According to r2SCAN, CaIrGe2 [Cmcm] has a mass per unit volume of 7.83 g/cm³, an E_coh of 4.89 eV atom⁻¹ and a density of states at the Fermi energy of 0.415 per eV per atom.

According to r2SCAN, LaCo3B2 [P6/mmm] (spin polarization neglected) has a calculated electronic band gap of 0.0 eV.

According to revPBE, PbSnPBi [R3m] has an average volume per atom of 36 Å^3/atom.

According to r2SCAN, Mg3Co2O6 [C2/m] has a formation energy per atom of -2.1 eV atom⁻¹.

At the r²SCAN+U level, Ni2MnTeO6 [R3] shows a largest atomic magnetic moment of 4.15 μB, a magnetisation μ0M of 0.54 T and an energetic preference for ferromagnetism over the lowest-lying alternative ordering of -14 meV per magnetic atom.

At the optB86b-vdW level, TlYF6 [P-6m2] shows a total magnetic moment per atom of 0.0 μ_B/atom.

At the PBE level, CsIrS2 [P-3m1] shows a mass per unit volume of 6.99 g/cm³, a decomposition energy ΔEd (compound minus competing phases) of 16 meV atom⁻¹ and an E_coh of 4.17 eV atom⁻¹.

At the VASP (HSE06 on PBE+U geometries) level, the Ca defect in 3e16 cm⁻³ doped Ga21In15N36 of thickness 1000 nm shows a trap energy measured from the top of the valence band of 0.4753 eV and a decimal logarithm of the dark-current density Jd of -25.0 A/cm².

At the PET-OMAD-S (machine-learned potential) level, Ba3Al3SiGe2H3 [R3] shows a formation energy per atom of -0.5 eV atom⁻¹.

At the r²SCAN+rVV10 level, Ga4SnS4 [I-4] shows a mass per unit volume of 4.14 g/cm³, a decomposition energy ΔEd (compound minus competing phases) of 99 meV atom⁻¹ and an E_coh of 3.69 eV atom⁻¹.

At the r²SCAN+U level, KNi4F12 [R-3] shows an average volume per atom of 12 Å^3/atom.

At the HSE06 level, YGaSc4N6 [P2/m] (superlattice with 1/1 periodicity) shows a calculated electronic band gap of 1.4 eV.

At the PET-OMAD-S (machine-learned potential) level, LiHgN [F-43m] shows a lowest zone-center optical phonon frequency (negative if imaginary) of 157.0 cm⁻¹.

At the r²SCAN+rVV10 level, CuRhTe2 [P-3m1] shows a total magnetic moment per atom of 0.0 μ_B/atom.

At the PBEsol on HSE06 bands + SOC level, w-AlN shows an in-plane (ab) hole mobility at 300 K of 26.53 cm²/Vs, a c-axis μp at 300 K of 153.3 cm²/Vs, an average μh in the strain plane at 300 K of 26.53 cm²/Vs and a mobility of holes along the normal to the strained plane at T = 300 K of 153.3 cm²/Vs. As measured, AlN (P63mc) has a hole mobility of 14 cm²/(V s) (298 K) and a hole mobility of 14 cm²/(V s) (wurtzite, highest value).

According to r²SCAN+rVV10, Co2F6·3H2O [Cm] has a mass per unit volume of 3.17 g/cm³, a decomposition energy ΔEd (compound minus competing phases) of 10 meV atom⁻¹ and an E_coh of 3.84 eV atom⁻¹.

At the r²SCAN+rVV10 level, Pt3Be4 [I4/mmm] shows a formation energy per atom of -0.7 eV atom⁻¹.

At the the learned potential PET-MAD, at its own relaxed structure and not DFT's level, In2OsO6 [P42/mnm] shows a volume of the structure optimised with an ML potential alone of 12.15 Å^3/atom, a formation energy from geometry optimization with a machine learning interatomic potential alone of -1.447 eV atom⁻¹ and a MLIP hull distance at the MLIP-optimized geometry of 56 meV atom⁻¹.

At the r²SCAN+rVV10 level, CaAl2Te4 [R-3m] shows a total magnetic moment per atom of 0.0 μ_B/atom.

According to r2SCAN, Sb2SiO5 [Cmc21] has an electron DOS mass of 0.51 m₀, a lightest principal electron mass of 0.41 m₀, an electron effective mass in the heaviest direction of 0.61 m₀, an interband spacing to the next-higher band at the electron band edge of 0.36 eV, a hole density-of-states effective mass of 5.19 m₀ and a mh* along the lightest direction of 2.39 m₀.

At the r2SCAN level, MgTa2S4 [Imm2] shows a calculated electronic band gap of 0.3 eV.

According to PBE, ScIn2AlN4 [P4mm] (under uniaxial strain of +2.4% in the [110] direction, other dimensions fixed) has a mean nearest-neighbor separation of 2.127 Å, a shortest bond length from Sc to its first coordination sphere of 2.059 Å and a largest Sc–ligand distance in the first coordination shell of 2.413 Å.

At the PBE level, LaPdSb [P6_3/mmc] (spin polarization neglected) shows a mass per unit volume of 7.90 g/cm³, an E_coh of 4.68 eV atom⁻¹ and a density of states at the Fermi energy of 0.22 per eV per atom.

According to Tersoff (force field), zinc-blende SiGe [F-43m] (-0.8% biaxial strain in the (001) plane) has a lowest zone-center optical phonon frequency (negative if imaginary) of 447.3 cm⁻¹.

At the r2SCAN level, Ac2Zr3O9 [P-3c1] shows a static k value of 46.

At the r2SCAN level, Rh5Pt2Al6 [R-3m] shows a mass per unit volume of 9.99 g/cm³, a decomposition energy ΔEd (compound minus competing phases) of 22 meV atom⁻¹, an E_coh of 5.71 eV atom⁻¹ and a density of states at the Fermi energy of 0.19 per eV per atom.

According to PBE, KBaAs [P4/nmm] has a calculated electronic band gap of 0.5 eV.

At the HSE06 level, rock-salt PbTe [Fm-3m] shows a calculated electronic band gap of 1.1 eV. When PbTe (Fm-3m) is measured, the band gap is 0.29 eV (NaCl type, at L).

According to HSE06+D3, SbF3 [Pmmn] has an average volume per atom of 17 Å^3/atom. When SbF3 (Ama2) is measured, the volume is 16.76 Å³/atom (diffraction).

According to r²SCAN+rVV10 fit to orders, Monte Carlo, cubic perovskite TlMnCl3 [Pm-3m] (transition: Néel) has a Néel temperature from energy mapping of 206 K. Experiment gives TlMnCl3 (phase not stated) a Néel temperature of 113 K (neutron diffraction).

At the r²SCAN+rVV10 level, Li3LuI6 [P-31m] shows a total magnetic moment per atom of 0.0 μ_B/atom.

According to PET-OMAD-S (machine-learned potential), In3STe2 [P-3m1] has a formation energy per atom of -0.3 eV atom⁻¹.